The first electron affinity of the Ga atom is 0.30 eV. The first electron affinity of Ge is 1.23 eV.